Calculated properties

| formula | symmetry | functional | largest site-resolved magnetic moment [μ_B] | net magnetization [T] | absolute value of the spin polarization at EF [%] | FM stabilisation energy against the most favourable competing order [meV per magnetic atom] | experimental value |
|---|---|---|---|---|---|---|---|
| GdN | #194 | r2SCAN | 6.92 | 2.63 | 100 | 5 | GdN (Fm-3m): ordered moment 7 μB (film, 79.4 nm, for Gd, SQUID saturation magnetisation); GdN (phase not stated): saturation magnetisation 2.3 T (film, 4.2 K) |